## CH$_4$LiO$_3$P (P2$_1$/c), holes
r2SCAN+SOC results
remark: The holes are so heavy that they may hop rather than move in bands, which the calculation assumes
thermoelectric power at 600 K and a carrier density of 1e+18 cm⁻³: 786 uV/K
thermoelectric power at 600 K and a carrier density of 1e+19 cm⁻³: 587 uV/K
thermoelectric power at 600 K and a carrier density of 1e+20 cm⁻³: 389 uV/K
thermoelectric power at 600 K and a carrier density of 1e+21 cm⁻³: 191 uV/K

## AuBaMg$_2$Pt (I4mm)
r2SCAN meta-GGA results
ΔE$_f$: -0.7 eV/atom

## Bi$_3$La$_4$N$_2$Sr$_2$ (I4/mmm)
r2SCAN+rVV10 results
total DOS at the Fermi energy calculated with SOC: 0.30 per eV per atom

## InPt$_4$Sm (F-43m)
r2SCAN meta-GGA results
number of 5d electrons per samarium atom in filled states: 2.2
E$_F$-referenced center of mass of the occupied Sm 5d partial DOS: -3.54 eV
number of 5d electrons per platinum atom in filled states: 9.0
E$_F$-referenced center of mass of the occupied Pt 5d partial DOS: -3.50 eV
number of 5s electrons per indium atom in filled states: 1.3
E$_F$-referenced center of mass of the occupied In 5s partial DOS: -5.57 eV

## MoNi$_3$ (Pmmn), under biaxial strain of +2.4% in the (001) plane
HSE06 hybrid DFT results
computed energy gap: 0.0 eV

## orthorhombic B$_3$BiO$_6$, neutral vacant O site (VO), 4a position, fractional coordinates 0.21, 0.31, 0.54, oxygen-rich environment
r2SCAN meta-GGA results
energy of formation with atoms fixed at their unrelaxed positions: 5.59 eV
change in total magnetization: 0.0 Bohr magnetons

## L12 YPd3 (Pm-3m)
r2SCAN0 results
V/N: 17 A^3/atom
observed: volume 16.89 Å³/atom (diffraction)

## marcasite-type OsTe$_2$, Br-for-Te substitution (BrTe), Δμ at the growth limit of lowest defect ΔH$_f$
r2SCAN with HSE06 band edges results
charge-state +1 formation energy (E$_F$ at the VB maximum): 1.60 eV
charge-state 0 formation energy (E$_F$ at the VB maximum): 2.27 eV
charge-state -1 formation energy (E$_F$ at the VB maximum): 3.23 eV

## Cs$_2$Se$_4$TlV (I-42m), (100)-oriented surface, slab thickness = 12.7 Å
HISS results
surface electron affinity χ: 3.4 eV

## GaLa$_2$Ni$_2$ (Immm)
r2SCAN meta-GGA results
lightness (L*): 80
CIELAB a* (+ red, − green): 1
CIELAB b* (+ yellow, − blue): 1
CIELAB chroma: 1

## CaO$_6$SnTe (P-31c), conduction electrons
HSE06+SOC results
thermoelectric power at 600 K and a carrier density of 1e+18 cm⁻³: -474 uV/K
thermoelectric power at 600 K and a carrier density of 1e+19 cm⁻³: -279 uV/K
thermoelectric power at 600 K and a carrier density of 1e+20 cm⁻³: -112 uV/K

## Ga$_2$I$_6$Zr (R-3)
HSE06 hybrid DFT results
computed energy gap: 1.7 eV